Simulation summary

Task: estimate the r2SCAN meta-GGA result for monoclinic Pd8Ge2Si (space group C2/m).
Answer: volume 14.9 Å³ per atom

Task: estimate the MACE-MPA-0 (machine-learned potential) result for Pb4STe3 (space group C2/m) (-1.5% uniaxial strain along [010]).
Answer: volume 33.1 Å³ per atom

Q: What does r2SCAN meta-GGA give for tetragonal Pb2Fr3F7 (space group I4/mmm)?
A: The volume is 24.5 Å³ per atom.

Task: estimate the GFN1-xTB (tight binding) result for orthorhombic Ni2PtCoSi4 (space group Pmm2).
Answer: volume 13.3 Å³ per atom

Task: estimate the r2SCAN meta-GGA result for monoclinic Cr20KS32 (space group Cm).
Answer: volume 20.6 Å³ per atom

Q: What does r²SCAN+U+rVV10 give for orthorhombic CrInBr4 (space group Cccm)?
A: The volume is 29.5 Å³ per atom.

Q: What does PET-OMat-S+D3(BJ) (machine-learned potential) give for triclinic C17Fe5PdO16 (space group P-1)?
A: The volume is 15.1 Å³ per atom.

Task: estimate the r2SCAN meta-GGA result for K2Na2OsO6 (space group C2/m).
Answer: volume 15.1 Å³ per atom

Task: estimate the r²SCAN+U result for triclinic Cr6Al13Li9O30 (space group P-1).
Answer: volume 8.9 Å³ per atom

Q: What does optB86b-vdW give for beta-Sn (space group I41/amd) (-3.6% uniaxial strain along [100])?
A: The volume is 27.6 Å³ per atom.
In experiments on unstrained Sn (I41/amd), the volume is 27.06 Å³/atom (298 K, diffraction).

Task: estimate the r2SCAN meta-GGA result for Cu5AuZn7 (space group Imm2).
Answer: volume 13.6 Å³ per atom

Task: estimate the DFT (PBEsol) result for TiMo3 (space group Immm).
Answer: volume 15.3 Å³ per atom

Task: estimate the r2SCAN meta-GGA result for Hf3ZrO8 (space group P1).
Answer: volume 11.6 Å³ per atom

Task: estimate the r²SCAN+rVV10 result for cubic ordered Mg0.75Hg0.25Te (space group P-43m).
Answer: volume 33.7 Å³ per atom

Q: What does DFT (PBEsol) give for tetragonal OsGeSi (space group P4mm)?
A: The volume is 15.3 Å³ per atom.

Task: estimate the PET-OMAD-S (machine-learned potential) result for Cs2CoS2F (space group P-3m1) (+1.5% uniaxial strain along [0001]).
Answer: volume 21.2 Å³ per atom

Q: What does r2SCAN meta-GGA give for orthorhombic AlCuPtPd (space group Pmmm)?
A: The volume is 13.7 Å³ per atom.

Task: estimate the r2SCAN meta-GGA result for monoclinic V2CrTe3Se (space group Cm).
Answer: volume 23.5 Å³ per atom

Task: estimate the r²SCAN+rVV10 result for monoclinic ThTe2Br2 (space group C2/m).
Answer: volume 35.3 Å³ per atom

Q: What does DFT-LDA give for orthorhombic TiWSe4 (space group Cmmm)?
A: The volume is 21.4 Å³ per atom.

Q: What does DFT-LDA give for rhombohedral InKI3 (space group R-3)?
A: The volume is 40.4 Å³ per atom.

Q: What does r²SCAN+U give for monoclinic PuNa5O6 (space group C2/m)?
A: The volume is 12.7 Å³ per atom.

Task: estimate the r2SCAN meta-GGA result for tetragonal ordered Mg0.2Zn0.8Ni (space group P4/mmm).
Answer: volume 12.0 Å³ per atom

Q: What does r2SCAN meta-GGA give for Y6Rh2Bi (space group Immm)?
A: The volume is 27.0 Å³ per atom.

Q: What does r2SCAN meta-GGA give for Ca3Fe2O5 (space group Immm)?
A: The volume is 12.4 Å³ per atom.

Task: estimate the r²SCAN+U result for monoclinic V9Ti2O12 (space group C2).
Answer: volume 10.4 Å³ per atom

Q: What does r2SCAN meta-GGA give for orthorhombic ZnNi6B2 (space group Immm)?
A: The volume is 9.5 Å³ per atom.

Task: estimate the mBEEF result for In4GaAs4Sb (space group R3m).
Answer: volume 28.7 Å³ per atom

Q: What does rVV10 give for tetragonal Nb5O2 (space group I4/mmm)?
A: The volume is 14.5 Å³ per atom.

Q: What does r2SCAN meta-GGA give for tetragonal ordered K0.25Rb0.75LiTe (space group I4mm) (biaxial ε∥ = -0.5%, (001) plane)?
A: The volume is 31.9 Å³ per atom.

Q: What does DFT (PBEsol) give for tetragonal PbCdAs2 (space group I-42d)?
A: The volume is 29.5 Å³ per atom.

Q: What does r²SCAN+rVV10 give for Zr2CoNi (space group P21/m) (-1% biaxial strain in the (001) plane)?
A: The volume is 16.0 Å³ per atom.